| formula | space group | system | method | remark | result | measured |
|---|---|---|---|---|---|---|
| L12 AlTi<sub>3</sub> | Pm-3m | - | GGA-PBEsol | - | total magnetic moment per atom 0.0 Bohr magnetons per atom | - |
| Na<sub>3</sub>NdSc<sub>2</sub>Te<sub>6</sub> (sodium neodymium scandium telluride) | C2/m | neodymium vacancy (V<sub>Nd</sub>) | r2SCAN+rVV10 with HSE06 band edges | further charges may be stable; 4f levels left out | (1+/2-) charge transition level above the VBM 0.50 eV; (1+/2-) charge transition level below the CBM 1.02 eV; (2-/3-) charge transition level above the VBM 0.65 eV; (2-/3-) charge transition level below the CBM 0.87 eV | - |
| Mo<sub>2</sub>AlC (molybdenum aluminum carbide) | R3m | - | r2SCAN meta-GGA | metallic, and in good metals electrons carry most of the heat | Wiedemann–Franz electronic thermal conductivity at 300 K 45 W/(m K); bulk-to-shear modulus ratio 1.65; longitudinal wave speed c<sub>L</sub> 7.15 km/s; shear-wave speed c<sub>s</sub> 4.14 km/s; mean sound velocity v<sub>m</sub> 4.60 km/s; Debye characteristic temperature 579 K; minimal lattice thermal conductivity (k<sub>min</sub>) 1.5 W/(m K) | - |
| Zr<sub>5</sub>CuBi<sub>3</sub> intermetallic | P6<sub>3</sub>/mcm | (21-30) surface plane | r2SCAN+rVV10 | - | WF 4.0 eV | - |
| TaSr<sub>2</sub>O<sub>3</sub>N | Immm | - | r2SCAN+rVV10 | - | total magnetic moment per atom 0.0 Bohr magnetons per atom | - |
| Tl<sub>4</sub>BiCl<sub>7</sub> (thallium bismuth chloride) | C2/m | - | r2SCAN+rVV10 | - | avg. Bader charge (Tl) 0.74 e; avg. Bader charge (Bi) 1.75 e; avg. Bader charge (Cl) -0.67 e | - |
| Ba3Rh4Si16 | I4/mmm | - | r2SCAN meta-GGA | - | ρ × λ (worst axis) 33.7 ×10⁻¹⁶ Ω m² | - |
| PbS (100) (Fm-3m)/YBO<sub>3</sub> (100) (Cmcm) | - | - | r2SCAN+rVV10 with HSE06 band edges | - | valence band offset (PbS relative to YBO<sub>3</sub>) 2.98 eV; conduction band offset (PbS relative to YBO<sub>3</sub>) -3.69 eV | - |
| SnMgAsP | I2<sub>1</sub>2<sub>1</sub>2<sub>1</sub> | - | r2SCAN+rVV10 | - | electric field gradient (EFG) V<sub>zz</sub> at arsenic nuclei -21.4 ×10²¹ V/m²; EFG asymmetry (As) 0.67; magnitude of the As quadrupole coupling constant 161 MHz; maximum arsenic nuclear quadrupole resonance (NQR) frequency 86.2 MHz; electric field gradient (EFG) V<sub>zz</sub> at phosphorus nuclei -8.49 ×10²¹ V/m²; EFG asymmetry (P) 0.75 | - |
| Sr<sub>8</sub>Co<sub>4</sub>Fe<sub>4</sub>O<sub>23</sub> (strontium cobalt iron oxide) | Imm2 | - | r2SCAN+U | - | avg. Bader charge (Sr) 1.63 e; avg. Bader charge (Co) 1.66 e; avg. Bader charge (Fe) 1.95 e; avg. Bader charge (O) -1.19 e | - |
| La<sub>3</sub>Au<sub>2</sub>Al<sub>7</sub> intermetallic | R-3m | - | r2SCAN meta-GGA | - | La 5d partial density of states at the Fermi level per eV per La atom 0.77; La 4f partial density of states at the Fermi level per eV per La atom 0.076; Au 5d partial density of states at the Fermi level per eV per Au atom 0.066; Al 3p partial density of states at the Fermi level per eV per Al atom 0.28 | - |
| MgIr<sub>4</sub>Zn<sub>2</sub>Ge (magnesium iridium zinc germanide) | P4/mmm | - | r2SCAN meta-GGA | - | theoretical VBM–CBM gap 0.0 eV | - |
| Sr<sub>5</sub>Zn<sub>5</sub>Ga<sub>2</sub> intermetallic | C2/m | - | r2SCAN meta-GGA | - | elastic modulus c<sub>44</sub> 20.3 GPa; elastic modulus c<sub>55</sub> 10.9 GPa; elastic modulus c<sub>66</sub> 19.7 GPa; elastic modulus c<sub>15</sub> -4.3 GPa; elastic modulus c<sub>25</sub> -4.8 GPa; elastic modulus c<sub>35</sub> 6.5 GPa | - |
| CaCd2P2 | P-3m1 | holes | HSE06 + SOC | - | thermoelectric power (TEP) at 900 K with doping of 1e+18 per cubic centimetre 659 μV K⁻¹; thermoelectric power (TEP) at 900 K with doping of 1e+19 per cubic centimetre 461 μV K⁻¹; thermoelectric power (TEP) at 900 K with doping of 1e+20 per cubic centimetre 267 μV K⁻¹; thermoelectric power (TEP) at 900 K with doping of 1e+21 per cubic centimetre 100 μV K⁻¹ | - |
| WMoS<sub>4</sub> (tungsten molybdenum sulfide) | Amm2 | hydrogen at an interstitial site (H<sub>i</sub>), at the chemical potential limit most favorable to the defect | r2SCAN+rVV10 with HSE06 band edges | - | defect formation energy at the valence band maximum (q = +1) 1.38 eV; defect formation energy at the valence band maximum (q = 0) 2.34 eV; defect formation energy at the valence band maximum (q = -1) 3.56 eV | - |
| Al<sub>2</sub>Ag<sub>2</sub>TeSe<sub>3</sub> | C2 | conduction electrons | HSE06 + SOC | - | thermoelectric power (TEP) at 900 K with doping of 1e+18 per cubic centimetre -411 μV K⁻¹; thermoelectric power (TEP) at 900 K with doping of 1e+19 per cubic centimetre -221 μV K⁻¹; thermoelectric power (TEP) at 900 K with doping of 1e+20 per cubic centimetre -78 μV K⁻¹ | - |
| CuAlO<sub>2</sub> (copper aluminum oxide) | Pna2<sub>1</sub> | - | optPBE-vdW | doubtful | m<sub>h</sub>* (harmonic average over directions) 5.905 m_0 | CuAlO2 (delafossite 3R, R-3m): hole mass = 0.6 m_e (single crystal, in the basal plane, 300 K, ARPES) |
| (10-11)-oriented AlB2-type MgB<sub>2</sub> surface | - | - | r2SCAN meta-GGA | - | WF 3.5 eV | - |
| Mg<sub>2</sub>Ru<sub>5</sub>GaB<sub>2</sub> (magnesium ruthenium gallium boride) | Pmc2<sub>1</sub> | - | r2SCAN meta-GGA | - | ρ × λ (worst axis) 44.5 ×10⁻¹⁶ Ω m² | - |
| Ga<sub>2</sub>PAs | R-3m | - | HSE06 hybrid DFT | - | theoretical direct band gap 1.730 eV | GaP0.5As0.5 (alloy, F-43m): smallest direct gap = 2.04 eV (polycrystal, 1e+17 carriers per cm³, 300 K, electroreflectance) |
| SrMoS3 | Pm-3m | at 6 GPa | PBEsol+DMFT | - | theoretical VBM–CBM gap 0.0 eV | - |
| Th<sub>7</sub>Ru<sub>3</sub> intermetallic | P6<sub>3</sub>mc | - | r2SCAN meta-GGA | - | ΔH<sub>f</sub> -0.4 eV/atom | formation enthalpy = -505.4 kJ/mol (hexagonal, 298 K) |
| Ba<sub>2</sub>Ag<sub>5</sub>Ge<sub>3</sub> (barium silver germanide) | P-4m2 | - | r2SCAN meta-GGA | - | Ba 5d partial density of states at the Fermi level per eV per Ba atom 0.40; Ag 4d partial density of states at the Fermi level per eV per Ag atom 0.048; Ge 4s partial density of states at the Fermi level per eV per Ge atom 0.093; Ge 4p partial density of states at the Fermi level per eV per Ge atom 0.42 | - |
| LaCo3Cr4O12 | Im-3 | - | r2SCAN+U | - | Cr 3d electron count per atom (filled states) 4.1; occupied Cr 3d band centre relative to the VBM -2.45 eV; O 2p electron count per atom (filled states) 5.0; occupied O 2p band centre relative to the VBM -3.73 eV | - |
| Sc<sub>2</sub>Ni<sub>3</sub>Ru intermetallic | R-3m | - | r2SCAN meta-GGA | - | nearest-neighbour spacing d(Ni–Ni) 2.42 angstrom; NN Ni–Ru separation 2.51 angstrom; NN Sc–Ru separation 2.85 angstrom | - |
| Mg<sub>2</sub>Pd<sub>5</sub>As<sub>2</sub> (magnesium palladium arsenide) | P4/mmm | - | r2SCAN meta-GGA | - | Pd 4d partial density of states at the Fermi level per eV per Pd atom 0.25; As 4s partial density of states at the Fermi level per eV per As atom 0.025; As 4p partial density of states at the Fermi level per eV per As atom 0.44 | - |
| YScPt<sub>2</sub>Sb<sub>2</sub> (yttrium scandium platinum antimonide) | P-4m2 | - | rev-vdW-DF2 | doubtful: it includes the strain energy of another functional's geometry | energy of mixing ΔE<sub>mix</sub> (reference states: YPtSb and ScPtSb, both in space group F-43m) 10.42 meV/atom | - |
| Nb<sub>6</sub>AlSn intermetallic | Pm-3 | - | r2SCAN meta-GGA | - | interband imaginary permittivity ε″ at 0.5 eV 88; interband imaginary permittivity ε″ at 0.75 eV 54; interband imaginary permittivity ε″ at 1 eV 38; interband imaginary permittivity ε″ at 1.25 eV 38; interband imaginary permittivity ε″ at 1.5 eV 31; interband imaginary permittivity ε″ at 2 eV 26 | - |
| Hf<sub>8</sub>Rh<sub>2</sub>O (hafnium rhodium oxide) | C2/m | - | r2SCAN meta-GGA | - | Hf 5d partial density of states at the Fermi level per eV per Hf atom 0.84; Rh 4d partial density of states at the Fermi level per eV per Rh atom 0.38; O 2p partial density of states at the Fermi level per eV per O atom 0.055 | - |
| PbHgSeTe | R3m | - | r2SCAN meta-GGA | without LO-TO splitting | highest optical phonon frequency at Γ 143 cm-1 | - |
| WRuCoCu intermetallic | Pmmm | - | r2SCAN meta-GGA | - | lowest zone-center optical phonon frequency (negative if imaginary) 105.3 cm-1 | - |
| InC12 | - | sheet | r2SCAN meta-GGA | - | average DOS within approximately ±0.2 eV of the Fermi level 0.132 states/eV per atom | - |